Formula  Symmetry  Case  Method  Remark  top zone-centre optical mode [cm-1]  expt.
Mn4SiO4(TeO3)Br2  P21/m  -  r2SCAN+U+rVV10  without LO-TO splitting  927  -
YSI  R-3m  -  rev-vdW-DF2  without LO-TO splitting  289  -
rock-salt SrTe  Fm-3m  -  r2SCAN+rVV10  without LO-TO splitting  122  -
1T-TiS2  -  -  rVV10  without LO-TO splitting  349  -
hcp Ru  P63/mmc  +1.5% uniaxial strain along [0001]  GFN1-xTB (tight binding)  without LO-TO splitting  164  -
YAl7N8  Cm  -  DFT (r2SCAN)  without LO-TO splitting  777  -
ReO3-type CaHfF6  -  -  DFT (r2SCAN)  without LO-TO splitting  640  -
InSbTe3  R3m  sheared by +4.5% between the [1-100] and [0001] axes  r2SCAN+D3(BJ)  without LO-TO splitting  170  -
Y2Mn3OsSi4  P-4m2  -  DFT (PBEsol)  without LO-TO splitting  438  -
Cu2HgSnSe3S  Cm  -  DFT (r2SCAN)  without LO-TO splitting  307  -
Ag2HgSnS2Se2  Fmm2  biaxially strained by +2.4% in the (001) plane  DFT (r2SCAN)  without LO-TO splitting  307  -
MgZn3Se3Te  P3m1  +1% biaxial strain in the (11-20) plane  DFT (r2SCAN)  without LO-TO splitting  300  -
LiInAs  P-3m1  -  PET-MAD-S 1.6 (machine-learned potential)  without LO-TO splitting  336  -
cubic Li2S  -  -  DFT (LDA)  without LO-TO splitting  400  highest zone-centre phonon = 373 cm⁻¹ (powder, Raman spectroscopy)
ordered Mg0.5Zn0.5ZrP2O8  C2/m  -  SevenNet-0 (machine-learned potential)  without LO-TO splitting  1156  -
Gd2NBr3  P-1  -  r2SCAN+rVV10  without LO-TO splitting  645  -
Sr2Rh5B4  Fmmm  -  DFT (r2SCAN)  without LO-TO splitting  668  -
BaCaTiSe4  P4/nbm  -  SevenNet-0 (machine-learned potential)  without LO-TO splitting  324  -
CsKCeF6  P-31c  -  DFT (r2SCAN)  without LO-TO splitting  501  -
ordered LaBr2I0.5Cl0.5  Amm2  -  DFT (r2SCAN)  without LO-TO splitting  214  -
BaLa2NiO5  Immm  -  r2SCAN+U  has imaginary modes; without LO-TO splitting  647  -
HfPt2S4Se2  P-3m1  -  r2SCAN+rVV10  without LO-TO splitting  333  -
PtBe5  F-43m  -  DFT (r2SCAN)  without LO-TO splitting  886  -
ZrZnAl2  P4/mmm  -  hybrid DFT (HSE06)  without LO-TO splitting  327  -
ordered LiTlS0.5Te1.5  C2  biaxially strained by -1% in the (001) plane  MACE-MPA-0 (machine-learned potential)  without LO-TO splitting  350  -
Al2W5  R-3m  -  DFT (PBEsol)  without LO-TO splitting  323  -
Cu2HfSTe2  C2/m  -  DFT (PBEsol)  without LO-TO splitting  300  -
Ga2AlP2N  I-4m2  -  PET-OMAD-S (machine-learned potential)  without LO-TO splitting  508  -
ZrNH  F-43m  -  SevenNet-0 (machine-learned potential)  without LO-TO splitting  955  -
Rb2NbO3F  I4mm  -  SevenNet-0 (machine-learned potential)  without LO-TO splitting  782  -
Hg3AsS4Cl  P63mc  -  r2SCAN+rVV10  without LO-TO splitting  384  -
ZrAl3-type Pd3In  -  uniaxial strain ε = +2% along [001]  DFT (PBEsol)  without LO-TO splitting  205  -